{"formula": "MgHfSi₂O₇", "sg": "No. 5", "xc": "SevenNet-0 (machine-learned potential)", "remark": "without LO-TO splitting", "highest Γ-point phonon frequency [cm-1]": 1101}
{"formula": "MnNb3Se6", "sg": "P6322", "xc": "r2SCAN+SOC", "magnetocrystalline anisotropy coefficient [MJ/m³]": -0.42, "E_MAE [meV per magnetic atom]": -0.55, "net spin magnetization [T]": 0.24}
{"formula": "KAgSbCl₆", "sg": "No. 5", "xc": "DFT-r2SCAN", "formation enthalpy [eV per atom]": -1.13}
{"formula": "Mg₃PtO₂(BO₃)₂", "sg": "No. 12", "case": "electron transport", "xc": "HSE06+SOC", "remark": "The electrons are so heavy that they may hop rather than move in bands, which the calculation assumes", "thermoelectric power at room temperature and a carrier density of 1e+18 cm⁻³ [uV/K]": -789, "thermoelectric power at room temperature and a carrier density of 1e+19 cm⁻³ [uV/K]": -591, "thermoelectric power at room temperature and a carrier density of 1e+20 cm⁻³ [uV/K]": -392, "thermoelectric power at room temperature and a carrier density of 1e+21 cm⁻³ [uV/K]": -194}
{"formula": "La₅Au₃", "sg": "No. 12", "xc": "DFT-r2SCAN", "density of states at the Fermi energy including spin-orbit interaction [per eV per atom]": 1.07}
{"formula": "MgCdSSe", "sg": "No. 156", "case": "under biaxial strain of +3% in the (0001) plane, other dimensions fixed", "xc": "DFT-PBEsol", "remark": "doubtful", "average electronic part of the relative permittivity": 5.552, "long-wavelength refractive index n∞ averaged over polarisation directions": 2.356}
{"formula": "Y2Pd12Ga7", "sg": "P-3", "xc": "DFT-r2SCAN", "resistivity–mean free path product along the worst axis [×10⁻¹⁶ Ω m²]": 21.2}
{"formula": "CsMnPO3F3", "sg": "C2221", "xc": "r2SCAN+U", "average partial charge on cesium by Bader partitioning [e]": 0.93, "average partial charge on manganese by Bader partitioning [e]": 2.01, "average partial charge on phosphorus by Bader partitioning [e]": 3.90, "average partial charge on oxygen by Bader partitioning [e]": -1.51, "average partial charge on fluorine by Bader partitioning [e]": -0.77}
{"formula": "YP₅", "sg": "No. 11", "case": "phosphorus-site oxygen (O(P)), 4f site at (0.29, 0.53, 0.4)", "xc": "DD-RSH-CAM", "charge-state transition level (+/0) referenced to the VBM [eV]": 0.60, "charge-state transition level (+/0) under the CBM [eV]": 0.04}
{"formula": "Rb₂LaNpO₆", "sg": "No. 225", "xc": "DFT-r2SCAN", "avg. Bader vol. (Rb) [Å³]": 23.8, "avg. Bader vol. (La) [Å³]": 18.7, "avg. Bader vol. (Np) [Å³]": 13.1, "avg. Bader vol. (O) [Å³]": 15.6}
{"formula": "Ti₆CoZn₅", "sg": "No. 71", "xc": "DFT-r2SCAN", "mean atomic volume [Å3/atom]": 15.0}
{"formula": "CaPd4Bi", "sg": "F-43m", "xc": "DFT-r2SCAN", "mean atomic volume [Å3/atom]": 18.7}
{"formula": "Ag₃AuS₂", "sg": "No. 155", "xc": "DFT-r2SCAN", "powder d_eff [pm/V]": 19.4, "maximum second-order NLO coefficient d for co-polarized fundamental and SH waves [pm/V]": 28.1, "Miller's delta [pm/V]": 0.073}
{"formula": "defect chalcopyrite MgGa₂Se₄", "case": "for T = 300 K", "xc": "r2SCAN+rVV10", "lattice thermal conductivity (kL) [W/m-K]": 6.6, "lattice thermal conductivity κl in the absence of isotopic disorder [W/m-K]": 6.8, "lattice thermal conductivity κL for 100 nm grains [W/m-K]": 3.6, "lattice heat diffusivity [mm²/s]": 4.3, "constant-volume heat capacity [MJ/(m³ K)]": 1.54, "heat-capacity-weighted anharmonic phonon linewidth as a percentage of frequency": 0.77}
{"formula": "B19 MoIr", "xc": "DFT-r2SCAN", "elastic stiffness constant C11 [GPa]": 628, "elastic stiffness constant C12 [GPa]": 182, "elastic stiffness constant C13 [GPa]": 218, "elastic stiffness constant C22 [GPa]": 641, "elastic stiffness constant C23 [GPa]": 169, "elastic stiffness constant C33 [GPa]": 585}
{"formula": "rutile-type IrO₂", "case": "uniaxial [001] strain of +3%, laterally clamped", "xc": "DFT-PBEsol", "ρλ figure of merit for c-axis transport [10⁻¹⁶ Ω m²]": 14.90, "E_strain [meV per atom]": 19.05, "uniaxial normal stress (compression negative) [GPa]": 18.91}
{"formula": "CdHgZn₃Se₅", "sg": "No. 160", "xc": "DFT-r2SCAN", "mh* (harmonic average over directions) [m_0]": 0.265}
{"formula": "Fd-3m C(100) on Fd-3m Si(100), fit 4", "xc": "r2SCAN+rVV10", "work per unit area to separate the interface into two free surfaces [J m-2]": 4.55, "shortest nearest-neighbor distance across the interface [Å]": 1.86}
{"formula": "Zr₂Rh₂Ga₃", "sg": "No. 12", "xc": "DFT-r2SCAN", "orbital-resolved DOS at EF for Zr 4d (eV⁻¹ per Zr atom)": 0.70, "orbital-resolved DOS at EF for Rh 4d (eV⁻¹ per Rh atom)": 0.43, "orbital-resolved DOS at EF for Ga 4s (eV⁻¹ per Ga atom)": 0.024, "orbital-resolved DOS at EF for Ga 4p (eV⁻¹ per Ga atom)": 0.26}
{"formula": "CaHfN₂", "sg": "No. 166", "xc": "DFT-r2SCAN", "ρ [g/cm³]": 7.88, "formation energy with respect to competing phases [meV per atom]": -183, "energy of cohesion [eV per atom]": 6.32}
{"formula": "ordered AlAs₀.₅P₀.₅", "sg": "No. 115", "case": "arsenic monovacancy (V(As))", "xc": "DD-RSH-CAM", "remark": "further charges may be stable", "charge-state transition level (3+/+) referenced to the VBM [eV]": 0.45, "charge-state transition level (3+/+) under the CBM [eV]": 1.67, "charge-state transition level (+/-) referenced to the VBM [eV]": 1.49, "charge-state transition level (+/-) under the CBM [eV]": 0.63}
{"formula": "Pd2In3", "sg": "P-3m1", "xc": "SCAN+rVV10", "remark": "doubtful: it includes the strain energy of another functional's geometry", "formation enthalpy [eV per atom]": -0.55, "lab value": "formation enthalpy -285 kJ/mol (300 K, high-temperature direct drop calorimetry)"}
{"formula": "Al2Te5", "sg": "C2/c", "xc": "rVV10", "average nearest-neighbor distance at the 4-coordinate Al site [Å]": 2.695}
{"formula": "B₂SeS₂", "sg": "No. 109", "xc": "DFT-r2SCAN", "powder d_eff [pm/V]": 3.21, "maximum second-order NLO coefficient d for co-polarized fundamental and SH waves [pm/V]": 4.00, "Miller's delta [pm/V]": 0.023}